| compound | space group | system | functional | remark | result | measured |
|---|---|---|---|---|---|---|
| ordered In0.5Ga0.5As0.75Sb0.25 | R3m | - | GGA-PBEsol | - | formation energy per atom -0.18 eV atom⁻¹ | - |
| C9H13Cl2CoNS2 | P-1 | - | r2SCAN+rVV10 | - | distance to the convex hull 144 meV atom⁻¹; crystal binding energy relative to isolated atoms 4.43 eV atom⁻¹; crystallographic density D_x 1.81 g/cm³ | - |
| MoSeS | P-3m1 | - | AMSET without the carriers' screening of phonons (r2SCAN's bands fitted to HSE06's, with spin-orbit coupling) | - | AMSET electron drift mobility at T = 900 K 90 cm2/V·s; (S²σ)_max (n-type, T = 900 K, AMSET) 98.1 μW/(cm K²); thermoelectric power from AMSET for 10¹⁹ electrons/cm³ at 900 K -579 μV K⁻¹; maximum n-type thermoelectric figure of merit at 900 K for an assumed κ_L 3.59; electron mobility μ_e at 900 K along the second-highest-mobility axis (AMSET) 95 cm2/V·s; inverse electron lifetime due to polar phonons in the impurity-free crystal at 900 K 9.0 per ps | - |
| Ca6PtAu | Amm2 | - | r²SCAN | - | volume per atom 31.9 Å3/atom | - |
| BaMnNiSbAs | C2221 | - | PBEsol+SOC | - | average DOS within approximately ±0.4 eV of the Fermi level 0.686 states/eV per atom; largest local magnetic moment (spin contribution) 3.055 μB; magnitude of the largest atomic orbital magnetic moment 0.021 μB | - |
| Rb2WO4 | C2/m | substitutional Co on the W site | r2SCAN with HSE06 band edges | - | zero-phonon line energy E_ZPL for capture of a hole by the defect with charge -2 4.79 eV; lattice reorganization energy λ (h⁺ capture, initial q = -2) 1.10 eV; mean energy of the phonons coupled to hole capture by a centre of charge -2 59 meV; lower limit on the Huang–Rhys factor for hole capture by a center of charge -2 18.5; classical activation energy for non-radiative capture of a hole by the defect with charge -2 3.12 eV; emission maximum assuming radiative hole capture by a center of charge -2 3.70 eV | - |
| SrPbCdO2Br2 | Cm | T/K = 300 | r²SCAN | - | lattice thermal conductivity along the a axis 1.5 W m-1 K-1; lattice contribution to the b-axis thermal conductivity 1.7 W m-1 K-1; κ_ph ∥ c 1.0 W m-1 K-1 | - |
| YTi2Pd9 | P4/mmm | - | r²SCAN | - | compression modulus 173 GPa | - |
| Na3AgU2S6 | C2/m | - | r²SCAN | - | magnetic moment at the U site 1.93 μB | - |
| c-BN | - | substitutional S on the N site paired with a missing N atom | HSE | S_N–v_N(0) can rearrange into a lower defect; S_N–v_N can rearrange into a lower defect; v_N can rearrange into a lower defect | binding energy of the complex (S_{N}[1+] + V_{N}[1-] → (S_{N}–V_{N})[0], energy cost of separating the pair) 2.29 eV | - |
| InGaAlTe4 | P-4 | ordered P-4 structure with 67% unlike-atom pairs | MACE-MPA-0 (machine-learned potential) | doubtful | compression modulus 20 GPa | - |
| Y3Ir2In3 | P-62m | - | PBEsol + spin-orbit coupling | - | (1/ρ)(dρ/dT) at 300 K 0.34 % per K; 77 K resistivity 14 μΩ cm; electrical resistivity ρ at 300 K of a 8 nm wire oriented along the most favourable of the three axes 54 μΩ cm; current-weighted MFP at 300 K 3.4 nm; Drude relaxation time at 300 K 6.5 fs; electronic thermal conductivity from the Wiedemann–Franz law at 300 K 11 W m-1 K-1 | - |
| AlCl2F | Immm | - | r2SCAN+rVV10 shifted to the HSE06 gap | - | RI (long-wavelength limit) 1.69; optical dielectric constant 2.85; refractive index at a wavelength of 589 nm 1.71; zero-frequency electronic birefringence Δn(0) 0.145; Δn at 589 nm 0.154; Abbe number V_d 61 | - |
| Nb2CAs MAX phase | P63/mmc | - | r2SCAN, Reuss's bound at 300 K | - | compression modulus 208 GPa | bulk modulus = 224 GPa (295 K, synchrotron X-ray diffraction in a diamond anvil cell to 41 GPa) |
| amorphous 35.1Ta2O5–64.9TiO2 (mol%) | - | - | r2SCAN+rVV10 | a learned potential made the glass | phonon heat capacity C_v(500 K) in the harmonic approximation 0.465 kJ/(kg K); phonon heat capacity C_v(600 K) in the harmonic approximation 0.483 kJ/(kg K) | - |
| Nb2V3Si4 | P2_1/c | - | r²SCAN | - | formation energy per atom -0.65 eV atom⁻¹ | - |